DFT results

LaAg5Te4 [C2/m]
functional: PET-OMAD-S (machine-learned potential)
V/N: 27 Å3/atom

manganese titanium oxide Mn2TiO6 [P-31m]
functional: r²SCAN+U
V/N: 10 Å3/atom

indium gallium aluminum phosphide In3GaAl3P7 [R3m], under biaxial strain of -1% in the (0001) plane
functional: HSE06
V/N: 22 Å3/atom

Pd-Zn compound Pd5Zn6 [Immm]
functional: r2SCAN
V/N: 15 Å3/atom

Ca-Cu-Ga compound CaCuGa4 [Cmcm]
functional: revTPSS
V/N: 17 Å3/atom

aluminum hafnium telluride Al2HfTe5 [P2_1/m]
functional: r²SCAN+rVV10
V/N: 33 Å3/atom

iron copper antimonide FeCuSb2 [P-3m1]
functional: r2SCAN
V/N: 19 Å3/atom

MgFe2O4 (magnesium ferrite) [Imma]
functional: r2SCAN
V/N: 10 Å3/atom
measured: MgFe2O4 (P4122): volume = 9.98 Å³/atom (diffraction)

Au-Pd-Sn compound AuPdSn4 [I-4m2]
functional: PBEsol
V/N: 23 Å3/atom

K2TeBr4I2 [C2/m], under biaxial strain of -2% in the (010) plane
functional: r2SCAN
V/N: 37 Å3/atom

gadolinium nickel silicide Gd3Ni6Si2 [Im-3m]
functional: r2SCAN
V/N: 15 Å3/atom

PdAuBi6 [R-3]
functional: r²SCAN+rVV10
V/N: 28 Å3/atom

BaSc2Se4O12 [P-1]
functional: HSE06
V/N: 16 Å3/atom

4H-ZnS [P63mc], at 7.5 GPa
functional: r2SCAN
V/N: 18 Å3/atom
measured: ZnS (4-layer polytype, P63mc) at ambient pressure: volume = 19.81 Å³/atom (diffraction)

manganese indium fluoride MnInF5 [Immm]
functional: r²SCAN+U
V/N: 16 Å3/atom

tantalum niobium boride TaNb3B4 [Pm-3m], -1.6% [110] uniaxial strain
functional: PET-MAD-S 1.6 (machine-learned potential)
V/N: 12 Å3/atom

GaAl2Si2As3 [Pmn2_1]
functional: r2SCAN
V/N: 22 Å3/atom

yttrium zirconium silicide Y4ZrSi3 [P-31m]
functional: r2SCAN
V/N: 23 Å3/atom

Ti4C3Sb [R-3m]
functional: PBEsol
V/N: 12 Å3/atom

LiBO2 (lithium metaborate) [P-4m2]
functional: r2SCAN
V/N: 7 Å3/atom
measured: LiBO2 (P21/c): volume = 9.26 Å³/atom (diffraction)

Nb14WIr [Cmmm]
functional: r2SCAN
V/N: 18 Å3/atom

rubidium zinc phosphide RbZnP [P6_3/mmc]
functional: r2SCAN
V/N: 26 Å3/atom

LiPF6 (lithium hexafluorophosphate) [Fm-3m]
functional: PBEsol
V/N: 12 Å3/atom

Hf-Nb-Ga compound HfNbGa [P4/nmm]
functional: r2SCAN
V/N: 18 Å3/atom

Ag2MgGeO4 [I-4]
functional: r2SCAN
V/N: 14 Å3/atom

Mn2TiO4 [P4322]
functional: r²SCAN+U
V/N: 12 Å3/atom
measured: volume = 11.64 Å³/atom (diffraction)

Ge3Te2S [P-3m1]
functional: r²SCAN+rVV10
V/N: 24 Å3/atom

lanthanum tantalum copper silicide LaTaCuSi [P4/nmm]
functional: r2SCAN
V/N: 22 Å3/atom

Rh-Ga-Al compound RhGa4Al [I4/mcm]
functional: HSE06
V/N: 17 Å3/atom

nickel silver tin antimonide Ni3AgSn2Sb [Cm], P = 4 GPa
functional: WC
V/N: 17 Å3/atom

Sc-Pd-Au compound ScPd4Au3 [I4/mmm]
functional: r2SCAN
V/N: 16 Å3/atom

Cr-Ru compound CrRu5 [Cm]
functional: r2SCAN
V/N: 13 Å3/atom